Computed values

ZnWO4 (P2/c) by r2SCAN → hole effective mass at 5° from the normal to the ab plane 1.7 m₀, hole mass 5° off the a-axis 1.9 m₀, b-axis hole effective mass 3.8 m₀
Zn2Ge2As3P (C2), O on P's site, in the growth that favours it most by r2SCAN with HSE06 band edges → formation energy at the VBM for charge state +1 1.72 eV, formation energy at the VBM for charge state 0 2.00 eV, formation energy at the VBM for charge state -1 2.57 eV, formation energy at the VBM for charge state -2 4.27 eV, formation energy at the VBM for charge state -3 5.80 eV
Nb6IrPt (Pm-3) by r2SCAN → plasma frequency 3.01 eV, rms band velocity at the Fermi level 2.49 ×10⁵ m/s, ρλ 15.6 ×10⁻¹⁶ Ω m²
Ca2Ni2Zn (Immm) by r2SCAN → calculated VBM–CBM gap 0.00 eV
LiMg2Hf3Ir6 (Immm) by r2SCAN → density of states N(E) averaged over approximately E_F ± 0.4 eV 0.281 states/eV per atom
Pd6AuPt (P4/mmm) by HSE06 → lowest zone-center optical phonon frequency (negative if imaginary) 86.55 1/cm
MgCdSeS (Pmm2), biaxially strained by -2.25% in the (001) plane by HSE06 → volume per atom 19.8 Å3/atom
Cs2TlAl3F12 (R-3m) by r2SCAN → in-plane (ab) hole effective mass 10 m₀, m_h* along c 25 m₀
GaTaO4 (Pbcn) by r2SCAN → r²SCAN bandgap excluding SOC 3.55 eV; vs expt.: GaTaO4 (P2/c): band gap 4.61 eV (powder, diffuse reflectance)
VP4 (C2/c), temp. 600 K by r2SCAN → median MFP of heat-carrying phonons 29 nm, median speed of heat-carrying phonons 4.1 km s⁻¹, median lifetime of the phonons responsible for heat conduction 6.7 ps
BaCu2O3 (Cmmm) by r2SCAN shifted to the HSE06 gap → n_∞ 2.32, electronic contribution to the dielectric constant 5.40, refractive index n (λ = 589 nm) 2.53, optical anisotropy Δn in the long-wavelength limit 0.953, Δn at 589 nm 1.302, direct absorption onset at α = 1 μm⁻¹ 3.41 eV
zinc-blende InAs (F-43m), F_As center, at the allowed chemical potentials that minimize its formation energy by r2SCAN+rVV10 with HSE06 band edges (remark: further charges may be stable) → formation energy at the VBM for charge state +2 0.88 eV, formation energy at the VBM for charge state 0 1.47 eV
Ag2CdSiSeS3 (Cm) by r2SCAN+SOC (remark: The undoped crystal's own electrons and holes change the coefficient by 10 μV/K or more up to 10¹⁸ per cm³ at 900 K, and the second set's often at heavier doping and lower temperature too. Those values hang on the gap, and on giving electrons and holes the same relaxation time. r2SCAN usually makes a gap too narrow. HSE06 gives these bands a gap of 1.85 eV) → S_undoped(900 K) with DOS scattering -661 μV K⁻¹
KCuO (I4/mmm) by r2SCAN+rVV10 → formation energy -1.10 eV/atom
Tl3YSn2Se6 (C2/m) by r2SCAN+rVV10 → volume-specific absorption cross-section σ_abs/V of a small sphere in H₂O (400–700 nm) 8.4 μm²/μm³, volume-specific absorption cross-section σ_abs/V of a small sphere in H₂O (700–1350 nm) 3.4 μm²/μm³
KGaCl4 (Pnna) by r2SCAN+rVV10 → principal EFG component V_zz at the K site 0.44 ×10²¹ V/m², electric field gradient asymmetry η at the potassium nucleus 0.86, magnitude of the K quadrupole coupling constant 0.647 MHz, K NQR frequency ν_NQR (highest line) 0.361 MHz, principal EFG component V_zz at the Ga site -1.40 ×10²¹ V/m², electric field gradient asymmetry η at the gallium nucleus 0.50
Ca5Al2Sb6 (Pbam), Se on Sb's site, site 4h at 0.16 0.09 0.5, in the growth that favours it most by r2SCAN+rVV10 with HSE06 band edges (remark: further charges may be stable) → formation energy with the Fermi level at midgap 1.01 eV
NaNpGeO5 (C2/c) by r2SCAN → total magnetic moment per atom 0.00 Bohr magnetons per atom
SiS2, sheet by rVV10 → formation energy -0.54 eV/atom
NaCl-type NpP by r2SCAN → total magnetic moment per atom 1.94 Bohr magnetons per atom
VFeIr2 (P4/mmm) by r2SCAN → shortest Fe–Ir distance 2.64 angstrom, shortest V–Ir distance 2.64 angstrom
BeTiN2 (P3m1) by r2SCAN → shear modulus G 136 GPa, modulus of elasticity 342 GPa
CaGeN2(100) (I-42d)/Nb2O5(100) (C2/c) interface by r2SCAN+rVV10 → work of interfacial separation 2.48 J/m², minimum distance across the interface d_min 1.81 angstrom, interfacial dipole -1.36 eV
InSn2Br5 (I4/mcm), 119Sn Mössbauer spectrum by r2SCAN+rVV10 → Sn isomer shift relative to CaSnO3 or SnO2 3.97 mm/s, quadrupole splitting (QS) at the Sn site -0.99 mm/s, principal EFG component V_zz at the Sn site 11.1 ×10²¹ V/m², electric field gradient asymmetry η at the tin nucleus 0.71